Calculated properties

Q: What does PET-OMat-S (machine-learned potential) give for Sr2AuNi2 (Immm, No. 71)?
A: The V/N is 22.1 Å^3/atom.

Q: What does r2SCAN meta-GGA give for Co4RuGa5 (P4/mmm, No. 123)?
A: The intraband plasma frequency is 3.47 eV, the Fermi-surface rms average of vF is 4.67 ×10⁵ m/s, the ρ0λ product is 20.6 ×10⁻¹⁶ Ω m², the minimum plasma frequency is 2.92 eV, the largest principal plasma frequency is 3.71 eV and the electrical resistivity times electron mean free path (ρ·λ) for transport along the best axis is 17.8 ×10⁻¹⁶ Ω m².

Task: estimate the r2SCAN meta-GGA result for MgAg2Al (Fm-3m, No. 225).
Answer: L* 83, CIELAB a* -1, b* value -7 and CIELAB chroma 7

Q: What does r2SCAN meta-GGA give for the (110) surface of Ir3Sn7 (Im-3m) (ending in Sn over Ir and, on the other side, ending in Sn over IrSn2)?
A: The averaged surface energy E_surf is 0.92 J/m2 and the azimuthally averaged mean surface stress (tensile > 0) is 1.1 N/m.

Task: estimate the r2SCAN+rVV10 result for Ba3LaY2Te6 (C2/m, No. 12).
Answer: V/N 35.7 Å^3/atom

Q: What does r2SCAN+U give for Cu3CoO6 (Cmmm, No. 65)?
A: The average Bader charge of Cu is 1.39 e, the average Bader charge of Co is 1.56 e and the average Bader charge of O is -0.95 e.

Q: What does r2SCAN meta-GGA give for ScHfPtZn (F-43m, No. 216)?
A: The density of electronic states at εF is 0.83 per eV per atom.

Q: What does r2SCAN+U+rVV10 give for Cu(HSeO3)2·2H2O (P21/c, No. 14)?
A: The O 2p orbital occupancy per atom is 4.9 and the occupied O 2p band center relative to the valence band maximum is -3.57 eV.

Q: What does r2SCAN+rVV10 with HSE06 band edges give for P on Si's site in dehydroxylated pyrophyllite (Al2Si4O11) (P-1) (site 2i at 0.23 0.51 0.7, in the growth that favours it most)?
A: The energy of formation for net charge +1 with the electron chemical potential at the VBM is -1.76 eV, the energy of formation for net charge 0 with the electron chemical potential at the VBM is 3.00 eV and the energy of formation for net charge -1 with the electron chemical potential at the VBM is 7.24 eV.

Task: estimate the r2SCAN meta-GGA result for kesterite Ag2ZnSnS4.
Answer: r.m.s. amplitude of thermal vibration of Ag along the c-axis at T = 298 K 0.186 Å, rms displacement of Ag perpendicular to c at 298 K 0.174 Å, r.m.s. amplitude of thermal vibration of Zn along the c-axis at T = 298 K 0.126 Å, rms displacement of Zn perpendicular to c at 298 K 0.127 Å, r.m.s. amplitude of thermal vibration of Sn along the c-axis at T = 298 K 0.107 Å and rms displacement of Sn perpendicular to c at 298 K 0.107 Å

Q: What does r2SCAN meta-GGA give for KCoC4O4 (C2/c, No. 15)?
A: The mean Bader atomic volume of potassium is 21.5 Å^3, the mean Bader atomic volume of cobalt is 13.4 Å^3, the mean Bader atomic volume of carbon is 12.9 Å^3 and the mean Bader atomic volume of oxygen is 19.7 Å^3.

Q: What does r2SCAN meta-GGA give for Zr5NbRh4 (P4/mmm, No. 123) (remark: metallic, and in good metals electrons carry most of the heat)?
A: The Pugh's ductility index (B/G) is 4.75, the longitudinal acoustic velocity is 4.86 km/s, the transverse sound velocity is 1.97 km/s, the average elastic wave velocity vm is 2.23 km/s, the Debye temperature θD is 252 K and the amorphous limit of the lattice thermal conductivity is 0.71 W m-1 K-1.

Q: What does r2SCAN with HSE06 band edges give for interstitial Y in scheelite-type YVO4 (I41/a) (remark: further charges may be stable)?
A: The (3+/2+) charge transition level above the VBM is 1.33 eV and the (3+/2+) charge transition level below the CBM is 3.07 eV.

Q: What does r2SCAN meta-GGA give for Sc3RhZn3Ge2 (P-62m, No. 189)?
A: The interband part of Im ε(ω) at a photon energy of 0.5 eV is 34, the interband part of Im ε(ω) at a photon energy of 0.75 eV is 35, the interband part of Im ε(ω) at a photon energy of 1 eV is 31, the interband part of Im ε(ω) at a photon energy of 1.25 eV is 26, the interband part of Im ε(ω) at a photon energy of 1.5 eV is 22 and the interband part of Im ε(ω) at a photon energy of 2 eV is 16.

Q: What does r2SCAN meta-GGA give for alpha-Co (P63/mmc, No. 194)?
A: The DOS within ~0.2 eV of EF is 0.791 states/eV per atom, the ⟨vF⟩ is 3.932 10⁵ m/s, the spin polarization P close to the Fermi level is -68.86 %, the largest on-site spin moment is 1.827 μB and the ΔE (vs. Pm-3n phase) is -60.19 meV/atom.
In the lab, it shows an ordered moment of 1.71 μB (powder, for Co).

Task: estimate the DFT-LDA result for Au substituting for Rh in SrRhZnIn (R3m) (1 in 8) (remark: doubtful: it includes the strain energy of another functional's geometry).
Answer: ΔE_sub -0.29 eV